At the r2SCAN+U level, CoSr2O4 (space group Cmce) shows an EFG V_zz (Sr) of -1.18 ×10²¹ V/m², a quadrupole asymmetry parameter for strontium of 0.00, a Sr quadrupolar coupling constant C_Q (absolute value) of 8.73 MHz, a frequency of the uppermost Sr NQR line of 1.45 MHz, an EFG V_zz (Co) of 9.51 ×10²¹ V/m² and a quadrupole asymmetry parameter for cobalt of 0.35.

At the DFT (LDA) level, the (010) surface of V3B4 (space group Immm) (4.5 Å film) shows an E_vac − E_F of 4.89 eV.

According to DFT (r2SCAN), RhCa2SbO6 (space group P2_1/c) has a root-mean-square displacement of Ca along one axis at 0 K of 0.047 Å, a root-mean-square displacement of Rh along one axis at 0 K of 0.029 Å, a root-mean-square displacement of Sb along one axis at 0 K of 0.028 Å and a root-mean-square displacement of O along one axis at 0 K of 0.056 Å.

At the r2SCAN+U level, alpha-iron(II) sulfate shows a maximum spin moment within an atomic sphere of 3.46 μ_B and an energy of the most stable non-altermagnetic spin configuration with respect to the most stable altermagnetic one of -1.5 meV per magnetic atom. Measurements on it find an ordered moment of 4.1 μB (orthorhombic, for Fe, 4.2 K).

At the optB88-vdW level, Sn3Al2Ba (space group P6/mmm) shows an atomic volume of 29.8 A^3/atom.

At the r2SCAN+rVV10 level, InNaSi2O6 pyroxene shows a shear modulus G of 57 GPa and a Young modulus of 147 GPa.

At the r2SCAN with HSE06 band edges level, the point defect H_{i} in Mo10Ag6O33 (space group P-1) (remark: further charges may be stable) shows a (0/+) defect level above the top of the valence band of 2.03 eV and a (0/+) defect level below the bottom of the conduction band of 1.09 eV.

According to r2SCAN+U, Ti2VO6 (space group Pnnm) has an elastic stiffness C11 of 181 GPa, an elastic stiffness C12 of 87.9 GPa, an elastic stiffness C13 of 127 GPa, an elastic stiffness C22 of 381 GPa, an elastic stiffness C23 of 113 GPa and an elastic stiffness C33 of 311 GPa.

At the r2SCAN+rVV10 level, quicklime (space group P6_3mc) shows an atomic volume of 16.1 A^3/atom. Measurements on CaO (Fm-3m) find a volume of 13.92 Å³/atom (298 K, diffraction).

At the r2SCAN with HSE06 band edges level, the β-Ga2O3(100)–PtSn4 interface (remark: this method failed its lab check) shows an n-type SBH of 0.78 eV and a p-type SBH of 3.40 eV.

According to GAM, GaY2Lu3N6 (space group P-6m2) has a hole effective mass m_h* harmonically averaged over directions of 0.318 m₀.

At the r2SCAN+D4 level, AgLi2PS4 (space group I-42m) shows an E_f of -0.87 eV atom⁻¹.